Heat capacity at 300 K: theory against experiment

bcc Li
- calculated, PET-OMAD-S (machine-learned potential): 23.41 J/(K mol Li)
- calculated, PBEsol: 23.48 J/(K mol Li)
- calculated, PBE: 23.67 J/(K mol Li)
- measured: 24.77 J/(mol K) (heat capacity, bcc, 293.15 K)

MgTi2O5 (Cmcm)
- calculated, a learned potential, quasi-harmonic to first order, at constant pressure, without any electrons' part, on a structure that the potential relaxed and DFT didn't: 146.4 J/(K mol MgTi2O5)
- calculated, PET-OMat, quasi-harmonic to first order, at constant pressure, on a structure that the potential relaxed and DFT didn't, by a learned potential: 152.8 J/(K mol MgTi2O5)
- measured: 147 J/(mol K) (heat capacity, 298.15 K)
- measured: 146.65 J/(mol K) (heat capacity, 298 K)
- measured: 146.86 J/(mol K) (heat capacity, 298 K, low-temperature calorimetry)

strontianite (SrCO3) (Pnma)
- calculated, r2SCAN, quasi-harmonic to first order, at constant pressure, with the electrons' part, if any: 84 J/(K mol SrCO3)
- measured: 81.4 J/(mol K) (heat capacity, 298.15 K, evaluated compilation)
- measured: 86.5 J/(mol K) (heat capacity, 298.15 K, low-temperature calorimetry)

InI (Cmcm)
- calculated, PBEsol: 53.34 J/(K mol InI)
- measured: 52.7 J/(mol K) (heat capacity, single crystal, 300 K)
- measured: 51.9 J/(mol K) (heat capacity, 298 K)
- measured: 12.394 cal/(mol K) (heat capacity, 298 K)